Simulation summary

We ran SevenNet-l3i5 (machine-learned potential) on Sc3PS2 (Immm) and found that its lowest optical phonon at the zone centre (negative if imaginary) is 135.2 cm⁻¹. When ZnCd3SSe2Te (Cm) (+3% uniaxial strain along [010]) is calculated with PET-OMat-S (machine-learned potential), the lowest optical phonon at the zone centre (negative if imaginary) is 33.44 cm⁻¹. When SrMgAg5 (I-4m2) is calculated with DFT-r2SCAN, the lowest optical phonon at the zone centre (negative if imaginary) is 64.96 cm⁻¹. We ran DFT-r2SCAN on Be2CdZn3Te6 (beryllium cadmium zinc telluride) (P3m1) (+3% shear deformation between [1-100] and [11-20]) and found that its lowest optical phonon at the zone centre (negative if imaginary) is 24.95 cm⁻¹, its mean electronic relative permittivity is 7.483 and its long-wavelength refractive index (mean over directions) is 2.736. When ordered Cd0.5Zn0.5S (P3m1) (ε_biax = +2% in the (0001) plane, all other strains zero) is calculated with DFT-PBEsol, the lowest optical phonon at the zone centre (negative if imaginary) is 55.14 cm⁻¹. We ran DFT-r2SCAN on delafossite CoO2Pd (R-3m) (ε_[0001] = +1%, uniaxial) and found that its lowest optical phonon at the zone centre (negative if imaginary) is 160.4 cm⁻¹, its resistivity from phonons at 300 K (in the basal plane) is 3.280 μΩ cm, its resistivity from phonons at 300 K (along c) is 907.2 μΩ cm, its electron-phonon coupling constant λ is 0.060 and its electrons' mean free path at 300 K is 48.39 nm. Experiment gives CoO2Pd (delafossite 3R, R-3m) a resistivity of 3.1 μΩ cm (in the basal plane, 295 K, four-wire transport on focused-ion-beam-patterned crystal). Experiment gives unstrained CoO2Pd (R-3m) a resistivity of 1070 μΩ cm (single crystal, along c, 300 K). We ran DFT-r2SCAN on ZrTe2 (zirconium telluride) (Fd-3m) (in the TiTe2 lattice) and found that its lowest optical phonon at the zone centre (negative if imaginary) is 64.90 cm⁻¹. We ran DFT-r2SCAN on CsGaTe2 (cesium gallium telluride) (P-1) and found that its lowest optical phonon at the zone centre (negative if imaginary) is 17.45 cm⁻¹, its mean electronic relative permittivity is 4.755 and its long-wavelength refractive index (mean over directions) is 2.181. We ran DFT-PBEsol on ReIr5 (Cmmm) (-1.5% biaxial strain in the (001) plane) and found that its lowest optical phonon at the zone centre (negative if imaginary) is 122.2 cm⁻¹. When CdLa2O6Si (R-3) is calculated with DFT-r2SCAN, the lowest optical phonon at the zone centre (negative if imaginary) is 89.14 cm⁻¹. We ran DFT-PBEsol on MgSc2HfO6 (magnesium scandium hafnium oxide) (R-3) and found that its lowest optical phonon at the zone centre (negative if imaginary) is 130.5 cm⁻¹, its mean electronic relative permittivity is 4.158, its long-wavelength refractive index (mean over directions) is 2.039 and its birefringence (extraordinary less ordinary index) is -0.349. We ran PET-OMAD-S (machine-learned potential) on SrIr2As2 (strontium iridium arsenide) (I4/mmm) and found that its lowest optical phonon at the zone centre (negative if imaginary) is 87.08 cm⁻¹.